According to DFT (PBEsol), tetragonal zircon BiO₄V (temperature: 300, grain: 20) has a κL in the highest-conductivity direction (BTE, PBEsol, 300 K) of 3.00 W/mK, an average κL at 300 K without isotope scattering (PBEsol, phonon BTE) of 2.32 W/mK, a PBEsol-BTE ratio of four-phonon to total scattering for heat-transporting modes at T = 300 K of 15.1 %, a Λ50 (PBEsol phonon BTE, 300 K) of 11.2 nm, a κ_lat (a axis, 300 K, PBEsol BTE) of 1.97 W/mK and a lattice thermal conductivity along the b axis at 300 K from the Boltzmann transport equation with PBEsol of 1.97 W/mK. Experiment gives BiO4V (C2/c) a thermal conductivity of 1.74 W/(m K) (polycrystal, 96% dense, 295 K, laser flash diffusivity with DSC heat capacity).